DFT results

Compound & Space group & Case & Functional & Result & measured \\
\hline
rhombohedral O$_{3}$PbSn & R$\bar{3}$, #148 & - & r2SCAN+rVV10 & r2SCAN Boltzmann-transport lattice thermal conductivity κ$_{l}$ along the best-conducting direction at room temperature 11.84 W m⁻¹ K⁻¹ & - \\
Eu6AsO12 & R-3, rhombohedral & - & r²SCAN & As 4p orbital occupancy per atom 1.2; occupied As 4p band center relative to the Fermi level -5.23 eV; O 2p orbital occupancy per atom 4.8; occupied O 2p band center relative to the Fermi level -2.39 eV & - \\
hexagonal AgGaSc & P$\bar{6}$m2, #187 & -0.75% [1$\bar{1}$00] uniaxial strain & HSE06 & cell volume per atom 18.6 Å3/atom & - \\
BaAgSb & P63/mmc & Mn on Ag's site, in the growth that favours it most & r2SCAN+rVV10 with HSE06 band edges & formation energy in the -1 charge state with the Fermi level at the valence band maximum 1.23 eV; formation energy in the -2 charge state with the Fermi level at the valence band maximum 2.10 eV & - \\
orthorhombic Al$_{3}$OY$_{6}$ & Cmc2$_{1}$, #36 & - & r2SCAN, with independent particles & imaginary part of the film's refractive index at 365 nm 2.07; refractive index n of the film at 365 nm 1.87 & - \\
tetragonal Ni$_{4}$Re & I4/m, #87 & - & PBEsol & cell volume per atom 11.1 Å3/atom & - \\
monoclinic Hg$_{3}$O$_{6}$V$_{2}$ & P2$_{1}$/c, #14 & - & r²SCAN & r2SCAN electronic dielectric constant 6.84 & - \\
hexagonal MoSe$_{2}$ & P6$_{3}$/mmc, #194 & - & HSE06 & calculated single-layer band gap 1.91 eV & - \\
zinc-blende AlAs & F$\bar{4}$3m, #216 & pressure: 1.5 GPa & GFN1-xTB (tight binding) & cell volume per atom 21.3 Å3/atom & AlAs (F-43m) at ambient pressure: volume = 22.67 Å³/atom (diffraction) \\
Mg7PtV16O48 & P-1 & (001) surface & r²SCAN & E$_{vac}$ − E$_{VBM}$ 6.41 eV & - \\
cubic Mg$_{3}$N$_{2}$ & - & magnesium-site vacancy (V$_\text{Mg}$) & r2SCAN with HSE06 band edges & zero-phonon line for electron capture in charge state -1 1.09 eV; relaxation energy for electron capture in charge state -1 0.54 eV; average phonon energy ⟨ħω⟩ for electron trapping at a defect of charge -1 65 meV; lower bound on the electron–phonon coupling strength (Huang–Rhys S) for electron capture at defect charge -1 8.4; classical barrier for nonradiative electron capture in the -1 charge state 0.14 eV; PL peak position for radiative electron capture by the -1 charge state 0.55 eV & - \\
rhombohedral O$_{6}$PbSr$_{2}$Zr & R3, #146 & - & HSE06 & E$_{form}$ -2.55 eV per atom & - \\